{"compound": "K2TaNbO6", "space_group": "R3m", "method": "GGA-PBEsol", "cell volume per atom [A^3/atom]": 12.7}
{"compound": "LiMnSe2", "space_group": "P4/mmm", "method": "r²SCAN", "cell volume per atom [A^3/atom]": 18.4}
{"compound": "AgF4K", "space_group": "C2/m, No. 12", "method": "r²SCAN", "cell volume per atom [A^3/atom]": 16.9, "experimental value": "AgF4K (I4/mcm): volume = 16.46 Å³/atom (diffraction)"}
{"compound": "rocksalt ClRb", "space_group": "Fm-3m, No. 225", "method": "r²SCAN", "cell volume per atom [A^3/atom]": 36.0, "experimental value": "volume = 35.60 Å³/atom (diffraction)"}
{"compound": "zincblende SZn", "system": "at p = 1.5 GPa", "method": "Stillinger-Weber (force field)", "cell volume per atom [A^3/atom]": 19.4, "experimental value": "SZn (F-43m) at ambient pressure: volume = 19.78 Å³/atom (diffraction)"}
{"compound": "Pd3Sb", "space_group": "I4/mmm, No. 139", "method": "r²SCAN", "cell volume per atom [A^3/atom]": 16.4}
{"compound": "Ca3O4Sr", "space_group": "Pm-3m, No. 221", "method": "rigid-ion Morse (force field)", "cell volume per atom [A^3/atom]": 14.5}
{"compound": "H2SbTi3", "space_group": "P42/mmc, No. 131", "method": "r²SCAN", "cell volume per atom [A^3/atom]": 12.4}
{"compound": "Re3V", "space_group": "Pm-3n, No. 223", "method": "r²SCAN", "cell volume per atom [A^3/atom]": 14.5}
{"compound": "CsScTiO4", "space_group": "P21/m", "method": "r2SCAN+rVV10", "cell volume per atom [A^3/atom]": 16.4}
{"compound": "OsRuSi2", "space_group": "Fm-3m, No. 225", "method": "GGA-PBEsol", "cell volume per atom [A^3/atom]": 12.5}
{"compound": "Cl5CoW", "space_group": "Cmme, No. 67", "method": "r2SCAN+U+rVV10", "cell volume per atom [A^3/atom]": 26.0}